compound & symmetry & system & functional & remark & result & measured \\
\hline
RbCaBr3 & Pm-3m & - & hybrid DFT (HSE06) & - & theoretical band gap 5.3 eV & - \\
NaBi & P4/mmm & - & DFT (PBEsol) & - & lattice constant a 3.387 Å; lattice constant c 4.847 Å; density 6.927 g/cm³; mean distance to the nearest neighbour 3.387 Å & a = 3.47, c = 4.81 Å (NaBi type), density 6.65 g/cm³ (X-ray) \\
AgSn6As2P & R-3m & - & r2SCAN+rVV10 & - & density 6.82 g/cm³; energy above competing phases 91 meV/atom; cohesive energy 3.30 eV/atom; states at Fermi level 0.45 per eV per atom & - \\
CaAlBO4 & I-4 & - & hybrid DFT (HSE06) & - & theoretical band gap 7.3 eV & - \\
Ca2ThP2Br2 & R-3m & - & a calculation of masses (PBEsol's bands fitted to HSE06's, without spin-orbit coupling) & - & assured density-of-states mass of the electrons in HSE06 2.51 mₑ & - \\
Ti5CuSb3 & P6_3/mcm & - & DFT (r2SCAN) & - & density 7.05 g/cm³; energy above competing phases -49 meV/atom; cohesive energy 4.43 eV/atom; states at Fermi level 0.53 per eV per atom & - \\
wurtzite AlSb(10-10) surface & P6_3mc & film 11.3 angstroms in thickness & MS2 & doubtful: it includes the strain energy of another functional's geometry & surface energy 0.6 J/m2 & - \\
ordered Zn0.25Cd0.75Se & Cm & - & DFT (PBEsol) & doubtful & mean electronic relative permittivity 8.047; long-wavelength refractive index (mean over directions) 2.837 & - \\
ZnSe & - & - & PET-OMat-S+D3(BJ) (machine-learned potential) & - & volume 23 Å³/atom & volume 22.76 Å³/atom (diffraction) \\
ThRuC & P4_2/mmc & - & DFT (PBE) & - & energy of formation -0.3 eV/atom & - \\
chalcopyrite ZnGeP2 & - & - & DD-RSH-CAM with spin-orbit coupling & - & theoretical band gap 1.9 eV & band gap 2.0 eV (single crystal, absorption edge and electroreflectance) \\
SrZrO3 & R-3c & - & DFT (r2SCAN) & - & volume 14 Å³/atom & SrZrO3 (Pnma): volume 13.79 Å³/atom (diffraction) \\
alpha-CsCl & Pm-3m & - & G₀W₀@r2SCAN & - & least direct gap by G0W0 from r2SCAN 8.40 eV; excess of the least direct gap over the band gap by G0W0 from r2SCAN 0.00 eV & band gap 8.3 eV (CsCl type, mostly low-temperature values) \\
AgIn5Te8 & P-42m & - & r2SCAN with spin-orbit coupling & - & overall share of the conduction edge's spins on one axis in r2SCAN 50 %; valley splitting of the valence edge in r2SCAN 0.000 meV & - \\
rock-salt SrO & Fm-3m & -2% biaxial strain in the (001) plane & GW (G₀W₀@PBE) & - & theoretical band gap 4.8 eV & unstrained SrO (NaCl type, Fm-3m): band gap 6.0 eV (approximate) \\
Bi2Si3O6(BO3)2 & I2_13 & - & DFT (r2SCAN) & without LO-TO splitting & top optical phonon 1376 cm-1 & - \\
Mg2NbN3 & Cm & - & DFT (r2SCAN) & - & density 4.82 g/cm³; energy above competing phases 21 meV/atom; cohesive energy 5.26 eV/atom & - \\
InSeI & R3m & - & derived from a calculation of effective masses (r2SCAN on HSE06+D3's structure, without spin-orbit coupling) & - & mean electron mass within the layers in r2SCAN 0.16 mₑ & - \\
Pb5I2F8 & R3m & - & r2SCAN+rVV10 & - & density 8.03 g/cm³; energy above competing phases 48 meV/atom; cohesive energy 3.89 eV/atom & - \\
delta′-NbN & P6_3/mmc & +2.4% biaxial strain parallel to (0001) & DFT (r2SCAN) & - & density of states within about 0.2 eV of the Fermi level 0.198 states/eV per atom; mean Fermi velocity 4.759 10⁵ m/s; energy relative to the unstrained cell 27.53 meV/atom; mean in-plane stress, positive in tension 16.56 GPa & - \\
rock-salt HfN & Fm-3m & +3% uniaxial strain along [001] & DFT (PBEsol) & - & phonon-limited resistivity at 300 K 13 μΩ cm & unstrained HfN (cubic, Fm-3m): resistivity 33 μΩ cm (298 K) \\
PdGeS & Pca2_1 & - & HSE06 with spin-orbit coupling & - & theoretical band gap 0.5 eV & - \\
CdI2-type PdTe2 & - & - & DFT (r2SCAN) & - & density of states within about 0.2 eV of the Fermi level 0.450 states/eV per atom; mean Fermi velocity 6.806 10⁵ m/s; Drude plasma energy (mean over directions) 5.345 eV; Drude plasma energy (in the basal plane) 5.498 eV; Drude plasma energy (along c) 5.025 eV; resistivity times mean free path, ρλ (mean over directions) 13.93 10⁻¹⁶ Ω m² & plasma energy 4.5 eV (roughly, in the basal plane, at a low temperature, from the optical conductivity's spectral weight, on a single crystal), plasma energy 4.5 eV (in the basal plane, 10 K, infrared reflectivity) \\
ScZrGaN & P6_3mc & - & PBEsol, Reuss's bound at 300 K & - & Reuss bulk modulus at 300 K by PBEsol 129 GPa & - \\
Mn3FeO7(OH) & Cm & - & DFT (r2SCAN) & - & shear modulus 130 GPa; Young's modulus 322 GPa & - \\
NaAu & Fd-3m & - & DFT (PBEsol) & - & volume 19 Å³/atom & - \\
EuTa2O6 & P4/mmm & - & DFT (r2SCAN) & - & energy of formation -3.3 eV/atom & - \\
wurtzite CdSe & P63mc & +1% uniaxial strain along [0001] & HSE06@PBE & - & theoretical smallest direct gap 1.412 eV & unstrained CdSe (hexagonal, P63mc): band gap 1.74 eV \\
Si12O23 & P1 & - & DFT (r2SCAN) & - & energy of formation -2.9 eV/atom & - \\
RbCuBr2 & I4/mcm & - & DFT (r2SCAN) & - & electronic permittivity by r2SCAN 3.16 & - \\
SnGeSb4Te8 & Cm & atomically thin sheet, layer number N = 1 & rVV10 & - & cleavage energy 0.5 J/m2 & - \\
MgGe2F6 & C2/c & - & DFT (PBE) & - & energy of formation -2.6 eV/atom & - \\